MS2 predicts that LiZnN in F-43m has a calculated smallest direct gap of 0.676 eV. Measurements on LiZnN (F-43m) find a band gap of 1.91 eV (at an unstated temperature).
r²SCAN gives Sr2MgH6 in P-3m1 a volumetric mass density of 3.15 g/cm^3, a decomposition energy (negative if stable) of 5 meV per atom and a crystal binding energy relative to isolated atoms of 2.69 eV per atom.
WC gives Mo1 N1 W1 in No. 160 a density of states N(E) averaged over approximately EF ± 0.2 eV of 0.545 states/eV per atom and a mean carrier speed at the Fermi energy of 4.063 10⁵ m/s.
PBEsol predicts that Br3 Cs2 F3 Pt1 in No. 42 (remark: doubtful) has a me* of 0.80 m₀.
HSE06 gives Li6NI2Cl in I4/m a calculated minimum direct energy gap of 3.73 eV.
PBEsol gives Cd1 Mg2 Pt1 in No. 225 an average volume per atom of 17 Å³ per atom.
HSE06 gives Ag2 Al1 In1 Te4 in No. 82 a calculated minimum direct energy gap of 1.52 eV.
r²SCAN+U predicts that lithium hexafluoroferrate(III) in No. 5 has an average volume per atom of 11 Å³ per atom.
PET-OMAD-S (machine-learned potential) gives NbIr3 in Pm-3m an average volume per atom of 15 Å³ per atom. In experiments on it, the volume is 14.75 Å³/atom (diffraction).
RPBE gives K1 Na1 Si8 in No. 10 (compare: elements) a GGA-RPBE atomic volume of 25.30 Å³ per atom and a ΔEf (RPBE) of 0.040 eV per atom.
r²SCAN gives B1 Cd1 Ni3 in No. 221 an average volume per atom of 12 Å³ per atom.
PW91 gives Au2 Mg1 in No. 227 a ΔEf of -0.3 eV per atom.
HSE06 gives Al1 Rb1 Te2 in No. 140 a calculated electronic band gap of 2.6 eV.
r²SCAN+U predicts that Fe3 Ga2 Li5 O10 in No. 6 has an average volume per atom of 11 Å³ per atom.
r²SCAN+rVV10 predicts that Ga1 I1 Te1 in No. 156 has a magnetic moment of 0.0 Bohr magnetons per atom.
VASP (PBEsol) predicts that a crystal of Cu2O grown at anion share 0.5 and a temperature of 450 °C, with potassium doping of 10^17 per cm³ (remark: an upper limit) has a log₁₀(compensating charge density/cm⁻³) of 12.
r²SCAN predicts that V in Im-3m (+1.5% uniaxial strain along [001]) (remark: doubtful) has an electrical resistivity at 300 K of 30 μΩ cm. In the lab, unstrained V (bcc, Im-3m) shows a resistivity of 20 μΩ cm (300 K).
r²SCAN predicts that Mg2 P2 Se6 in No. 148 (remark: or more) has an electron effective mass in the heaviest direction of 50 m₀ and a largest principal effective mass of holes of 50 m₀.
r²SCAN predicts that caesium lithium tungstate in No. 8 has an average volume per atom of 21 Å³ per atom.
r²SCAN predicts that Ca1 Ge2 Na5 Rh2 in No. 99 has a volumetric mass density of 3.11 g/cm^3, a decomposition energy (negative if stable) of 52 meV per atom, a crystal binding energy relative to isolated atoms of 2.99 eV per atom and a DOS(EF) of 0.54 per eV per atom.
PBEsol gives a sheet of Pb2SSe (-0.75% biaxial strain in its plane) a mean nearest-neighbour (NN) spacing of 2.731 Å, a distance between the outermost atomic planes of 2.785 Å and a shortest Pb nearest-neighbour distance of 2.677 Å.
r²SCAN predicts that Rb2AgAsCl6 in Fm-3m has an electronic contribution to the dielectric constant from r2SCAN of 4.27.
PBEsol gives antifluorite rubidium selenide (-0.75% biaxial strain in the (001) plane) an average volume per atom of 41 Å³ per atom. Experimentally, unstrained Rb2Se (Fm-3m) has a volume of 42.97 Å³/atom (diffraction).
r²SCAN gives C1 Pt1 Zr1 in No. 216 a volumetric mass density of 11.39 g/cm^3, a decomposition energy (negative if stable) of 757 meV per atom, a crystal binding energy relative to isolated atoms of 6.51 eV per atom and a DOS(EF) of 0.14 per eV per atom.